First-principles data

| crystal | space group | case | method | mean atomic volume [A^3/atom] | experimental value |
|---|---|---|---|---|---|
| tetragonal LiSr<sub>2</sub>AsO | No. 123 | - | r2SCAN+rVV10 | 21 | - |
| MgSnBi2 | P4/mmm | - | r²SCAN | 28 | - |
| cubic LiGaC | No. 216 | - | PBEsol+D3(BJ) | 10 | - |
| trirutile-type NiTa<sub>2</sub>O<sub>6</sub> | - | - | LAK | 12 | volume 11.33 Å³/atom (diffraction) |
| HfNbSi2 | P21/m | - | r²SCAN | 16 | - |
| CaNbF6 | C2/m | - | r²SCAN | 19 | - |
| trigonal ZnSnSe<sub>2</sub> | No. 156 | - | r2SCAN+rVV10 | 26 | - |
| tetragonal CaFe<sub>2</sub>Si<sub>2</sub> | No. 139 | uniaxial strain ε = -1% along [100] | PET-OMat-S (machine-learned potential) | 15 | - |